Compound & Space group & System & Theory & Result & experiment \\
\hline
orthorhombic Ag2SnSe3 & Imm2, orthorhombic & N_Se, Wyckoff position 2b at (0, 0.5, 0.27) & HSE06 & transition level above valence band (0/-1) 0.08 eV; transition level below conduction band (0/-1) 0.03 eV & - \\
triclinic Mg4GeN4(1 0 1) slab & P-1, triclinic & - & r2SCAN & surface energy 1.64 J/m2 & - \\
cristobalite-type PON & I212121, orthorhombic & temp. 300 K & r2SCAN & lattice thermal conductivity within one 100 nm grain (a) 30 W/(m K); lattice thermal conductivity within one 100 nm grain (b) 36 W/(m K); lattice thermal conductivity within one 100 nm grain (c) 27 W/(m K) & - \\
In2Se3-oct/GaS vdW heterojunction & - & - & r²SCAN+rVV10 & binding energy 12.1 meV/Å²; spacing 3.65 Å; interface dipole 0.0933 eV & - \\
monoclinic Tb5GeTe5 & C2/m, monoclinic & - & r2SCAN & shear modulus 35 GPa; Young's modulus 86 GPa & - \\
monoclinic POCl2F & P21/c, monoclinic & - & HSE06 & calculated band gap 6.89 eV & - \\
alamosite (PbSiO3) & - & - & vdW-DF3-opt2 & volume 14.9 Å³/atom & volume = 14.79 Å³/atom (diffraction) \\
tetragonal Ti4RhAg & P4/mmm, tetragonal & - & SevenNet-0 (machine-learned potential) & elastic constant C44 34.57 GPa; Poisson's ratio (Hill average) 0.396; longitudinal speed of sound in a polycrystal 5.041 km/s; transverse speed of sound in a polycrystal 2.094 km/s; elastic Debye temperature 276.5 K & - \\
tetragonal Ga4NAs2Sb & I-42m, tetragonal & - & PBEsol & lowest optical phonon at the zone centre (negative if imaginary) 74.72 cm⁻¹; mean lattice thermal conductivity at 300 K 15.74 W/(m K); lattice thermal conductivity across the c axis at 300 K 16.62 W/(m K); lattice thermal conductivity along the c axis at 300 K 13.97 W/(m K); mean lattice thermal conductivity at 300 K with a single isotope of each element 16.00 W/(m K) & - \\
cubic Ba6In2O & Fm-3m, cubic & - & r2SCAN & site moments (In) -0.10 μB; site moments (O) 0.03 μB & - \\
orthorhombic Zr3BN & Cmcm, orthorhombic & V_N⁰, N-rich chemical potentials & r2SCAN & formation energy 4.69 eV & - \\
monoclinic Cs3GeAsSe5 & P21/c, monoclinic & - & r²SCAN+rVV10 & quadrupole coupling size (As) 145 MHz; highest NQR line (As) 74.2 MHz & - \\
hexagonal Sc3Hf3FeBi2 & P-62m, hexagonal & - & r2SCAN & formation energy -0.39 eV/atom & - \\
monoclinic Zr5Ti7O24 & Pc, monoclinic & - & G0W0 with the Bethe-Salpeter equation (from r²SCAN) & calculated optical gap by G0W0 and the Bethe-Salpeter equation 4.20 eV; energy of the lowest direct exciton by G0W0 and the Bethe-Salpeter equation 4.21 eV; calculated binding energy of the exciton that the optical gap counts 0.84 eV & - \\
rhombohedral SnSbAsSe & R3m, rhombohedral & - & r²SCAN+rVV10 & mean electron effective mass 0.35 m_e & - \\
tetragonal Sr5Sb3F(1 1 2) slab & I4/mcm, tetragonal & outermost layer 2 Sr, subsurface Sr, from the bulk band edges & HSE06 & surface ionization energy 2.61 eV & - \\